Computed values

Experimentally, IrO2 (P42/mnm) at ambient pressure has a volume of 10.68 Å³/atom (diffraction). DFT-PBE predicts that rutile-type iridium oxide (under an applied pressure of 3 GPa) has a V/N of 11 Å^3/atom.
EAM (force field) predicts that hcp silver (#194) has a minimum optical phonon frequency ω_min at the Γ point (imaginary modes negative) of 64.07 cm⁻¹.
In the lab, Tl2Te (C2/c) shows a volume of 32.68 Å³/atom (293 K, diffraction). r2SCAN+rVV10 predicts that thallium(I) telluride (#164) has a V/N of 35 Å^3/atom.
PBE+D3(BJ) predicts that an isolated sheet of ScSbSTe2 (#160) (3L) has an energy of cleavage of 0.9 J/m2.
derived from perturbation theory for the dielectric response (r2SCAN) gives zirconium nitride iodide (#14) a maximum refractive index n over all polarization directions of 2.65 and a maximum principal-axis Born charge Z* for Zr of 6.63 e.
Measurements on Ba2TiO4 (P21/c) find a density of 5.3 g/cm³ (pycnometric). DFT-r2SCAN predicts that Ba2TiO4 (Fmm2) has a density of 5.96 g/cc, an energy relative to competing phases of 15 meV per atom and an energy of cohesion of 6.15 eV/atom.
DFT-PBEsol gives Hg2SeTe (R3m) a G_VRH of 13.78 GPa, a Young's modulus (Voigt–Reuss–Hill average) of 37.58 GPa, an elastic stiffness c11 of 68.76 GPa, an elastic stiffness c12 of 35.91 GPa, an elastic stiffness c13 of 31.99 GPa and an elastic stiffness c33 of 74.93 GPa.
DFT-PBEsol predicts that Pd2SrSi2 (#139) (lattice parameters set to SrAg2Si2 values) has an average distance from each atom to its closest neighbor of 2.663 angstrom and an average distance from the Pd site to its 4 nearest neighbors of 2.488 angstrom.
r2SCAN gives GaAs–40% GaP solid solution with 10^19.05 cm⁻³ Be doping, grown at 850 °C (anion share 0.4) a log10 p (cm^-3) of 19.05, a log10 of the solubility limit in cm⁻³ of 20.34 and a chemical-potential supersaturation of -0.614 eV.
r2SCAN+rVV10 gives the CuCaAs (10-12) surface (#194) a VBM depth below vacuum of 3.4 eV.
DFT-r2SCAN predicts that PtAuPbBi (P3m1) has a theoretical energy gap of 0.0 eV.
RPBE against the same mixture predicts that Ga2GeO5 (#12) (compare: mixture) has a RPBE reaction energy for formation from the competing phases of -10 meV per atom.
PET-MAD-S 1.6 (machine-learned potential) predicts that antimony thiophosphate (#82) has a minimum optical phonon frequency ω_min at the Γ point (imaginary modes negative) of -29.22 cm⁻¹.
DFT-PBEsol gives GaAlN2 (R3m) (-1% uniaxial strain along [1-100]) a theoretical energy gap of 2.6 eV.
DFT-r2SCAN predicts that LaPt3Be2 (P6/mmm) has an E_f of -1.0 eV/atom.
DFT-r2SCAN gives NbCs3O4 (#121) a V/N of 26 Å^3/atom.